Calculated properties

NaLuCu2P2 (sodium lutetium copper phosphide) (space group P-3m1) | r2SCAN meta-GGA | sodium electric field gradient (V_zz) -0.37 ×10²¹ V/m² | Na-site field-gradient asymmetry parameter 0.00 | unsigned quadrupole coupling constant (QCC) of Na 0.931 MHz | Na NQR frequency ν_NQR (highest line) 0.465 MHz | lutetium electric field gradient (V_zz) 0.54 ×10²¹ V/m² | Lu-site field-gradient asymmetry parameter 0.00
CsRb4K3F8 (cesium rubidium potassium fluoride) (space group R-3m) | r2SCAN meta-GGA | nearest-neighbour K–F distance 2.73 Å | nearest-neighbour Rb–F distance 2.73 Å | nearest-neighbour Cs–F distance 2.86 Å
Cd5S3Se2 (space group I-4m2), +2% uniaxial strain along [001] | GGA-PBEsol | wavenumber of the lowest-lying optical phonon at the Brillouin zone centre (negative if imaginary) 35.25 cm^-1
AlCuSi2N4 (space group I-4), (102) face | r²SCAN+rVV10 (remark: may be polar) | γ_surf 2.7 J/m²
Tl2MnNpTe4 (thallium manganese neptunium telluride) (space group P2/m) | r²SCAN+rVV10 | Mn atomic magnetic moment μ(Mn) 4.47 Bohr magnetons | Np atomic magnetic moment μ(Np) 3.40 Bohr magnetons
Ba (space group Im-3m) | r²SCAN, Reuss's bound at 300 K | bulk elastic modulus 8 GPa [experimental value: bulk modulus 9.4 GPa (experimental value quoted from the phonon study of Mizuki et al. 1985)]
Cd4TeS3 (space group R3m) | r²SCAN + SOC (remark: The undoped crystal's own electrons and holes change the coefficient by 10 μV/K or more up to 10¹⁹ per cm³ at 300 K, up to 10¹⁹ at 600 K and up to 10²⁰ at 900 K, and the second set's often at heavier doping and lower temperature too. Those values, of which some even have their sign reversed, hang on the gap, and on giving electrons and holes the same relaxation time. r2SCAN usually makes a gap too narrow. HSE06 gives these bands a gap of 0.37 eV) | S_undoped(300 K) -24 μV K⁻¹ | S_undoped(600 K) -43 μV K⁻¹ | S_undoped(900 K) -56 μV K⁻¹
a-Al0.6Sr0.4O1.3 | r²SCAN+rVV10 (remark: a learned potential made the glass) | isochoric specific heat capacity from harmonic phonons at 100 K 0.242 J/g·K | isochoric specific heat capacity from harmonic phonons at 150 K 0.355 J/g·K | isochoric specific heat capacity from harmonic phonons at 200 K 0.445 J/g·K | isochoric specific heat capacity from harmonic phonons at 250 K 0.516 J/g·K | isochoric specific heat capacity from harmonic phonons at room temperature 0.571 J/g·K | isochoric specific heat capacity from harmonic phonons at 400 K 0.645 J/g·K
Ca2MgSi2 (calcium magnesium silicide) (space group P4/mbm) | r2SCAN meta-GGA | interband imaginary permittivity ε″ at 0.5 eV 16 | interband imaginary permittivity ε″ at 0.75 eV 15 | interband imaginary permittivity ε″ at 1 eV 10 | interband imaginary permittivity ε″ at 1.25 eV 11 | interband imaginary permittivity ε″ at 1.5 eV 17 | interband imaginary permittivity ε″ at 2 eV 8.3
Pb2SrS3 (lead strontium sulfide) (space group P-3m1) | r2SCAN meta-GGA | density ρ 6.109 g/cc | mean nearest-neighbour (NN) spacing 2.998 Å | lattice constant a 4.247 Å | c-axis lattice parameter 10.41 Å | Pb-site bond length averaged over the 6 nearest neighbours 3.006 Å
LiLaPu2N4 (space group Cmcm) | r2SCAN meta-GGA | nearest-neighbour Li–N distance 1.95 Å | nearest-neighbour Pu–N distance 2.24 Å | nearest-neighbour La–N distance 2.57 Å
Ge7Sn channel with an a-Dy2Ti2O7 dielectric | r2SCAN meta-GGA (remark: a learned potential made the glass; this method failed its lab check) | insulator density 6.159 g/cc | relative permittivity of the insulating film at optical frequencies 4.341
Rb2AcYTe4 (rubidium actinium yttrium telluride) (space group P2/m) | GGA-PBEsol | v_t (polycrystal) 1.716 km s⁻¹ | elastic Debye temperature θ_D 167.3 K
Co4Pd5 (space group I4/mmm) | PBEsol+DMFT | calculated energy band gap 0.0 eV
Sr2Ca3As4 (space group P21/c) | r²SCAN+rVV10 shifted to the HSE06 gap | calculated onset energy in excess of the band gap E_g 0.23 eV | direct absorption edge (α = 10 μm⁻¹) 2.55 eV | direct absorption coefficient at 589 nm 4.1 per μm | η_max of an ideal 0.5 μm thick solar cell (direct transitions only) 25.8 %
Pd6SnTe2 (palladium tin telluride) (space group I4mm) | r2SCAN meta-GGA | L* value 83 | redness (a*) 0.00 | color parameter b* 4 | metric chroma C*_ab 4